Calculated properties

Formula	Symmetry	System	measured	Functional	Remark	Result
I4/mmm TiGa3(001) on Fm-3m HoN(100)	-	-	-	r²SCAN+rVV10	this method failed a lab check: work of separation	W_sep 1.45 J/m^2
Sr2GdRuO6	C2/m	-	-	r2SCAN	-	effective mass of electrons at an angle of 2° to the normal of the (100) plane 0.56 m0; electron effective mass me* at 2° from c 1.1 m0; effective mass of electrons along the crystallographic b axis 1.1 m0
NbMoS4	Pmmn	sheet, 2 layers	-	r²SCAN+D3(BJ)	-	cleavage energy 0.5 J/m^2
NiB4	Cm, #8	-	-	r2SCAN	-	color coordinate L* 66; CIELAB a* -1; b* 0.00; CIELAB chroma 1
Au3BaGe	P4/nmm, #129	-	-	r2SCAN	-	Bader volume averaged over Ba sites 25.4 Å3; Bader volume averaged over Au sites 25.0 Å3; Bader volume averaged over Ge sites 17.2 Å3
Hf4C3Cl2	P-3m1, #164	-	-	r²SCAN+D4	-	modulus of rigidity (G) 44 GPa; tensile modulus 110 GPa
PdZnSr2O5	Cmc21, #36	-	-	r2SCAN	-	electron mass parallel to the a-axis 0.67 m0; effective mass of electrons along the crystallographic c axis 1.1 m0; effective mass of electrons along the crystallographic b axis 36 m0
PdSe2S2	P-1, #2	-	-	r2SCAN	metallic, and in good metals electrons carry most of the heat	B/G ratio 1.95; longitudinal wave speed cL 3.66 km s⁻¹; transverse acoustic velocity 2.02 km s⁻¹; average speed of sound 2.25 km s⁻¹; Debye temperature θD 243 K; minimum phonon thermal conductivity 0.56 W/(m K)
Ti-terminated pentatitanium trisilicide (0001)/gold(111) interface	-	-	-	r²SCAN+rVV10	-	interfacial separation 1.33 angstrom
ZnCu2GeTe3S	Cm, #8	+1.2% uniaxial strain parallel to [010]	-	HSE06	-	calculated E_gap 0.5 eV
AuNb3N	Cmcm, #63	-	-	r2SCAN	-	nitrogen electric field gradient (Vzz) 0.63 ×10²¹ V/m²; N-site field-gradient asymmetry parameter 0.72; N quadrupolar coupling magnitude 0.314 MHz; highest pure quadrupole resonance frequency of nitrogen 0.292 MHz
Ti4TaN4	I4/m	-	-	r2SCAN	-	modulus of rigidity (G) 160 GPa; tensile modulus 401 GPa
orthorhombic perovskite ZrBaS3	-	(010)-oriented surface, top layer S, then Zr, from the bulk band edges	-	r²SCAN+rVV10	-	surface ionization potential (IP) 6.4 eV
AuPdW	P4/nmm, #129	-	-	r2SCAN	-	bulk modulus B0 203 GPa
KNa3Ag2P2	Pm	-	-	r2SCAN	-	calculated smallest valence-to-conduction band separation at the same k-point 1.32 eV
InAs	P42/mnm, #136	-	InAs (F-43m): volume 27.79 Å³/atom (diffraction)	r2SCAN	-	V/N 30 Å³/atom
Mo4Pt5Pd	P4/mmm	-	-	PET-MAD-S 1.6 (machine-learned potential)	-	V/N 15 Å³/atom
Bi2SrO4	C2/m, #12	substitutional Pb on the Bi site, 4i Wyckoff site with reduced coordinates (0.42, 0, 0.73)	-	r²SCAN+rVV10 with HSE06 band edges	-	full width at half maximum of the emission band at 300 K for electron capture at charge 0 0.50 eV
YNi2RhGa4	R-3m	-	-	r2SCAN	-	V/N 16 Å³/atom
PdIrB	P21/m, #11	-	-	r2SCAN	-	ε″ (interband, 3 eV) 12; ε″ (interband, 5 eV) 8.8
CuPt2Sr2	Immm, #71	-	-	PBEsol+SOC	-	ħΩ_p 3.8 eV; ⟨v_F²⟩^(1/2) 0.58 ×10⁶ m/s; ω_log 10 meV; α²F(ω)/ω-weighted RMS phonon energy 12 meV; EPC constant λ × second moment of the phonon energy ⟨ω²⟩ 30 meV²; λ-weighted median phonon energy 10 meV
Mn2RhPt	I4/mmm	-	-	PBEsol	-	plasma frequency per spin channel 2.9 eV; Fermi-level DOS for each spin direction 0.42 per eV per atom; electron-phonon coupling strength for carriers of either spin 0.34; electron–phonon transport coupling constant λtr for carriers of either spin 0.36
amorphous ZnGa2O4	-	-	-	r²SCAN+rVV10	a learned potential made the glass	harmonic phonon specific heat at 100 K 0.217 J/g·K; harmonic phonon specific heat at 150 K 0.316 J/g·K; harmonic phonon specific heat at 200 K 0.392 J/g·K; harmonic phonon specific heat at 250 K 0.450 J/g·K; harmonic phonon specific heat at 300 K 0.492 J/g·K; harmonic phonon specific heat at 400 K 0.548 J/g·K
VTaO5	P21/c, #14	O vacancy, Wyckoff 4e, x = 0.01, y = 0.52, z = 0.26	-	r²SCAN with HSE06 band edges	further charges may be stable	ZPL position for hole capture by a center of charge +1 3.03 eV; E_rel (h⁺ capture at q = +1) 1.03 eV; mean phonon energy of the q → q + 1 hole-capture transition with q = +1 98 meV; S (Huang–Rhys, lower bound) for h⁺ capture at q = +1 10.5; classical hole capture barrier from the configuration coordinate diagram (initial charge +1) 0.97 eV; photoluminescence peak energy for radiative recombination of a valence-band hole with the defect in charge state +1 2.00 eV